Task: estimate the r2SCAN meta-GGA result for Eu2MgSi2O7 [P-421m] (remark: the magnetic order is undecided).
Answer: largest atomic moment 6.78 μB, magnetisation 0.99 T and lead of parallel spins over the best other order 1 meV per magnetic atom
As measured, Eu2MgSi2O7 (P-421m) has a saturation moment per atom of 1.1 μB (powder, M(H) up to 9 T at 1.8 K).

Task: estimate the r2SCAN meta-GGA result for CuInF6 [P-31c] (remark: the magnetic order is undecided).
Answer: largest atomic moment 1.24 μB, magnetisation 0.00 T and lead of parallel spins over the best other order -3 meV per magnetic atom

Task: estimate the r2SCAN+rVV10 result for δ-Ti3Hg [Pm-3m].
Answer: largest atomic moment 1.13 μB, magnetisation 0.67 T, size of the spin polarisation at Fermi level 67 % and lead of parallel spins over the best other order 24 meV per magnetic atom

Q: What does r2SCAN meta-GGA give for osmium(IV) oxide [P21/c]?
A: The largest atomic moment is 0.63 μB, the magnetisation is 0.00 T, the size of the spin polarisation at Fermi level is 0.0 % and the lead of parallel spins over the best other order is -48 meV per magnetic atom.

Q: What does r2SCAN meta-GGA give for the lithium chromium selenide LiCr5Se8 [C2/m]?
A: The largest atomic moment is 2.98 μB, the magnetisation is 0.61 T and the lead of parallel spins over the best other order is 11 meV per magnetic atom.

Q: What does HSE06 hybrid DFT give for thallium cobalt trichloride [R-3c]?
A: The largest atomic moment is 2.67 μB, the magnetisation is 0.00 T and the lead of parallel spins over the best other order is -72 meV per magnetic atom.

Task: estimate the r2SCAN meta-GGA result for the potassium copper cadmium fluoride K2CuCdF6 [P4/mmm].
Answer: largest atomic moment 0.79 μB and magnetisation 0.00 T

Task: estimate the r2SCAN+rVV10 result for the cesium chromium titanium chloride Cs2CrTiCl6 [C2/m] (remark: the magnetic order is undecided).
Answer: largest atomic moment 3.32 μB, magnetisation 0.00 T and lead of parallel spins over the best other order -116 meV per magnetic atom